First-principles data

According to PET-MAD-S 1.6 (machine-learned potential), ordered HgSe₀.₅Te₀.₅ [P3m1] (external pressure of 0.5 GPa) has a lowest zone-centre optic mode frequency (negative when imaginary) of 10.48 cm-1.

Experimentally, unstrained BN (P63/mmc) has a thermal conductivity of 390 W/(m K) (polycrystal, in the basal plane, 295 K, steady state). Experimentally, unstrained BN (cubic, F-43m) has a thermal conductivity of 6 W/(cm K) (300 K). According to rev-vdW-DF2, r-boron nitride (under uniaxial strain of -1% in the [112̄0] direction) has a lowest zone-centre optic mode frequency (negative when imaginary) of 739.0 cm-1, an orientation-averaged phonon thermal conductivity at 300 K of 191.7 W m-1 K-1, a κ_L (⊥ c, 300 K) of 284.3 W m-1 K-1 and a mean phonon thermal conductivity κ_ph at 300 K, excluding phonon-isotope scattering of 240.7 W m-1 K-1.

At the HSE06 level, Ag2SnTeO6 [R3] shows a lowest zone-centre optic mode frequency (negative when imaginary) of 71.24 cm-1.

According to BEEF-vdW, CaSrCs₂Cl₆ [Fm3̄m] has a lowest zone-centre optic mode frequency (negative when imaginary) of -31.66 cm-1.

At the MACE-MPA-0 (machine-learned potential) level, Ge₃Pb₂C₃ [Fmm2] shows a lowest zone-centre optic mode frequency (negative when imaginary) of 62.44 cm-1.

At the LDA level, Sn₄Si₃C [P3m1] ((0001) biaxial strain, ε = +2.25%) shows a lowest zone-centre optic mode frequency (negative when imaginary) of 46.62 cm-1.

In experiments on unstrained BiAsO4 (β, I41/a), the refractive index is 2.2 (at 589 nm, only one index listed). According to r2SCAN, BiAsO4 [I41/a] (-1.5% biaxial strain in the (110) plane, other dimensions held) has a lowest zone-centre optic mode frequency (negative when imaginary) of 84.04 cm-1, a mean electronic dielectric constant ε_∞ of 4.942 and a n_∞ (orientational average) of 2.223.

At the HSE12s level, CuSc₂La [P4mm] (in the LaY₂Cu lattice) shows a lowest zone-centre optic mode frequency (negative when imaginary) of 58.75 cm-1.

At the HSE06 level, ordered Rb₀.₅Li₀.₅F [Cmcm] shows a lowest zone-centre optic mode frequency (negative when imaginary) of 74.17 cm-1.

At the r2SCAN+D3(BJ) level, AgNCO [P2₁/m] (uniaxial strain ∥ [100]: -4.5%, transverse dimensions constant) shows a lowest zone-centre optic mode frequency (negative when imaginary) of 27.95 cm-1.

At the PET-OMat-S (machine-learned potential) level, InAu₂Mg [Fm3̄m] shows a lowest zone-centre optic mode frequency (negative when imaginary) of 61.36 cm-1.

According to LDA, 2H-NbSe2 [P63/mmc] (+4.5% biaxial strain in the (0001) plane) has a lowest zone-centre optic mode frequency (negative when imaginary) of 11.23 cm-1.

At the MACE-MPA-0 (machine-learned potential) level, Al₂NiCo [Cm] shows a lowest zone-centre optic mode frequency (negative when imaginary) of 140.2 cm-1.

According to PET-MAD-S 1.6 (machine-learned potential), SnPb₃S₂Se₂ [Cmmm] (external pressure of 6 GPa) has a lowest zone-centre optic mode frequency (negative when imaginary) of -51.22 cm-1.

According to PBEsol, half-Heusler SnPtZr (uniaxial strain ∥ [001]: +3%, transverse dimensions constant) has a lowest zone-centre optic mode frequency (negative when imaginary) of 155.8 cm-1.

At the r2SCAN level, ullmannite-type BiIrSe shows a lowest zone-centre optic mode frequency (negative when imaginary) of 82.43 cm-1, an orientation-averaged phonon thermal conductivity at 300 K of 11.67 W m-1 K-1 and a mean phonon thermal conductivity κ_ph at 300 K, excluding phonon-isotope scattering of 11.74 W m-1 K-1.